{"formula": "Zr8Sc", "sg": "No. 139", "xc": "r2SCAN", "CIE L*": 78, "redness (a*)": 3, "CIELAB yellow-blue coordinate b*": 2, "colour coordinate C* (CIELAB)": 4}
{"formula": "cubic Al (100) on monoclinic Ga2O3 (100)", "xc": "r²SCAN+rVV10", "shortest film–substrate distance [angstrom]": 1.87, "interface dipole potential step ΔV [eV]": 0.42}
{"formula": "C4H12O14P2Zn", "sg": "No. 2", "xc": "r²SCAN+rVV10", "distance to the convex hull [meV atom⁻¹]": 83, "atomization energy per atom [eV/atom]": 4.52, "ρ [g/cm^3]": 2.27}
{"formula": "tetragonal GeO2", "case": "(Sb_Ge–V_Ge) defect complex", "xc": "PBE0", "remark": "v_Ge can rearrange into a lower defect", "pairing energy (energy released on pairing) for (Sb_Ge–V_Ge)′′ formed from Sb_Ge^• + V_Ge′′′ [eV]": 1.73}
{"formula": "ThWO4(TeO3)", "sg": "P21/c", "case": "at 600 K", "xc": "r2SCAN", "median free path ℓ of the phonons that carry heat [nm]": 2.1, "median group velocity of heat-carrying phonons [km/s]": 1.8, "median relaxation time of heat-carrying phonons [ps]": 1.7}
{"formula": "Fr2CuAsS4", "sg": "P-1", "xc": "r²SCAN+rVV10", "EFG V_zz (Cu) [×10²¹ V/m²]": 3.54, "Cu-site field-gradient asymmetry parameter": 0.94, "magnitude of C_Q(Cu) [MHz]": 18.8, "highest nuclear quadrupole resonance frequency of copper [MHz]": 10.7, "EFG V_zz (As) [×10²¹ V/m²]": 1.81, "As-site field-gradient asymmetry parameter": 0.65}
{"formula": "Al-N glass (50 at.% N, balance Al)", "case": "point defect As_Al, arithmetic mean over sites", "xc": "HSE06", "remark": "this method missed its lab check in oxides; a learned potential made the glass; often inside a band", "vertical level position in the gap measured from E_V, charge change +1 to +2 [eV]": -0.09, "unrelaxed charge transition level, energy below E_CBM, +1 → +2 in the +1 geometry [eV]": 3.60}
{"formula": "VTa2B4", "sg": "No. 71", "xc": "r2SCAN", "EFG V_zz (Ta) [×10²¹ V/m²]": -6.84, "Ta-site field-gradient asymmetry parameter": 0.50, "magnitude of C_Q(Ta) [MHz]": 524, "highest nuclear quadrupole resonance frequency of tantalum [MHz]": 109, "EFG V_zz (V) [×10²¹ V/m²]": -3.01, "V-site field-gradient asymmetry parameter": 0.62}
{"formula": "Zn5Te4Se", "sg": "No. 156", "case": "calculated at 300 K", "xc": "r²SCAN+rVV10", "median free path ℓ of the phonons that carry heat [nm]": 160, "median group velocity of heat-carrying phonons [km/s]": 1.9, "median relaxation time of heat-carrying phonons [ps]": 78}
{"formula": "NbN/Cd2SeTe (001) interface", "xc": "r²SCAN with HSE06 band edges", "remark": "this method failed a lab check: a barrier's change between two contacts on one III–V crystal; this method failed a lab check: a barrier's change between two nitrides or other such compounds on Si or Ge", "n-type Schottky barrier [eV]": 0.21, "p-type Schottky barrier [eV]": 0.88}
{"formula": "PbTlBa2", "sg": "No. 11", "xc": "r2SCAN", "Tl–Pb nearest-neighbor distance [angstrom]": 3.17, "Ba–Pb nearest-neighbor distance [angstrom]": 3.66, "Ba–Tl nearest-neighbor distance [angstrom]": 3.67}
{"formula": "Cu3W", "sg": "No. 57", "xc": "r2SCAN", "ρ [g/cm^3]": 12.19, "energy above the convex hull of competing phases [meV atom⁻¹]": 72, "atomization energy per atom [eV/atom]": 4.84, "total density of states (TDOS) at E_F [per eV per atom]": 0.36}
{"formula": "Ba2Sr2La2Cu6O13", "sg": "Fmm2", "xc": "r2SCAN", "Néel temperature T_N [K]": 199, "T_ord (mean field) [K]": 352, "Curie–Weiss θ [K]": -308, "magnon energy bandwidth [meV]": 412, "maximum magnon velocity v_max [km/s]": 140, "lowest spin-wave speed c_min [km/s]": 19}
{"formula": "Zn4AgPtLa2", "sg": "No. 38", "xc": "r²SCAN+SOC", "average volume per atom [A^3/atom]": 20.1}
{"formula": "GaNi2Y4Ge4", "sg": "No. 12", "xc": "r2SCAN", "density of states at the Fermi level [per eV per atom]": 0.32}
{"formula": "laffittite (HgAgAsS3)", "xc": "r²SCAN shifted to the HSE06 gap", "index of refraction at 589 nm along a principal axis tilted 39° from a": 2.93, "RI at 589 nm (15° from the c axis)": 3.15, "real part of the refractive index for E ∥ b at 589 nm": 3.26}
{"formula": "PtSr2SbN", "sg": "No. 123", "xc": "r²SCAN+rVV10", "strontium 4d density of states at the Fermi energy per eV per strontium atom": 0.099, "platinum 5d density of states at the Fermi energy per eV per platinum atom": 0.34, "antimony 5s density of states at the Fermi energy per eV per antimony atom": 0.012, "antimony 5p density of states at the Fermi energy per eV per antimony atom": 0.38, "nitrogen 2p density of states at the Fermi energy per eV per nitrogen atom": 0.32}
{"formula": "PtRh3V12", "sg": "No. 47", "xc": "r2SCAN", "ε″ (interband, 3 eV)": 17, "ε″ (interband, 5 eV)": 9.3}
{"formula": "MgPbF6", "sg": "No. 148", "case": "conduction electrons", "xc": "HSE06 + SOC", "thermopower at 600 K for a doping level of 1e+18 cm⁻³ [uV/K]": -559, "thermopower at 600 K for a doping level of 1e+19 cm⁻³ [uV/K]": -362, "thermopower at 600 K for a doping level of 1e+20 cm⁻³ [uV/K]": -177, "thermopower at 600 K for a doping level of 1e+21 cm⁻³ [uV/K]": -52}
{"formula": "ZrBa2Se4", "sg": "No. 11", "xc": "r²SCAN+rVV10 shifted to the HSE06 gap", "RI at 589 nm (9° from the c axis)": 2.51, "real part of the refractive index for E ∥ b at 589 nm": 2.53, "index of refraction at 589 nm approximately perpendicular to the bc-plane": 2.55}
{"formula": "Ta3YC4", "sg": "No. 65", "xc": "r2SCAN", "ε_1 at 633 nm": 2.4, "Im(ε) at 633 nm": 7.0}
{"formula": "CoAgKBr4", "sg": "No. 82", "xc": "HSE06", "computed band gap [eV]": 3.40}
{"formula": "AlNiPSe", "sg": "No. 160", "xc": "PET-OMat-S (machine-learned potential)", "lowest optical phonon frequency at Γ (imaginary shown as negative) [cm⁻¹]": 74.69}
{"formula": "A15 IrV3", "xc": "PET-OMAD-S (machine-learned potential)", "average volume per atom [A^3/atom]": 13.2, "expt.": "volume = 13.70 Å³/atom (diffraction)"}